Task: estimate the r²SCAN result for orthorhombic IrSi.
Answer: heat of formation -0.7 eV atom⁻¹
When it is measured, the formation enthalpy is -129 kJ/mol.

Task: estimate the r²SCAN result for LiNi₇O₈ (space group Fm3̄m).
Answer: heat of formation -1.3 eV atom⁻¹

Task: estimate the r2SCAN+U result for K₃Fe₅(PO₄)₆ (space group C2/c).
Answer: heat of formation -2.3 eV atom⁻¹

Q: What does r²SCAN give for WCr₅ (space group Cmmm) (remark: doubtful: a missing or small moment may come from starting with too little spin, or none)?
A: The heat of formation is 0.3 eV atom⁻¹.